First-principles data

V3Ti [Cmmm] by PET-OMat-S (machine-learned potential) → volume 14.4 Å³ per atom
Mn6O7F5 [Cm] by r²SCAN+U → log moment slope with log volume 0.15, hydrostatic bulk modulus 101 GPa
LaHfCuAs3 [P21/m] by r²SCAN → interband ε2 (3 eV) 11, interband ε2 (5 eV) 9.2
Y3Pt12Ga [P4/mmm] by r²SCAN → interband ε2 (0.5 eV) 63, interband ε2 (0.75 eV) 41, interband ε2 (1 eV) 33, interband ε2 (1.25 eV) 23, interband ε2 (1.5 eV) 20, interband ε2 (2 eV) 23
Cs2CoSiO4 [Cmc21] by HSE → electronic permittivity 2.88, refractive index 1.70, birefringence 0.041, reflectance below the gap 0.067, electronic polarisability 13.7 Å³ per formula unit
Ti3Pd4Si4 [Immm] by GGA-PBEsol → formation energy -0.79 eV per atom
CsKS2 [Imm2] by SevenNet-0 (machine-learned potential) → formation energy -0.93 eV per atom
NbRu4Al3 [Cmmm], -0.8% biaxial strain in the (100) plane by HSE → calculated band gap 0.00 eV
CaY2Mg5 [I4/mmm] by r²SCAN → largest spin moment within a sphere 0.19 μB
monoclinic AgSbS2 (11-1) surface [C2/c] by r²SCAN+rVV10 → surface energy 0.44 J/m²
ScGaN2 [R-3m], P = 5 GPa by HSE → calculated band gap 2.61 eV
Zr2Ta3Fe [P63/mmc] by r²SCAN → quadrupole coupling size (Ta) 821 MHz, highest NQR line (Ta) 157 MHz, field gradient Vzz (Fe) -2.38 ×10²¹ V/m², field gradient's asymmetry (Fe) 0.00
Ba8ZnN2 [C2/m] by r²SCAN+rVV10 → net magnetic moment 0.00 μB per atom
Ca2Rh5B4 [Fmmm] by r²SCAN → volume 13.6 Å³ per atom [expt.: volume 13.54 Å³/atom (diffraction)]
LiO [P42/mnm] by GGA-PBEsol → calculated band gap 3.10 eV [expt.: LiO (P63/mmc): optical gap 3.0 eV (powder, 295 K, UV/Vis diffuse reflectance)]
CaNi4Cu [P-6m2] by r²SCAN → formation energy -0.09 eV per atom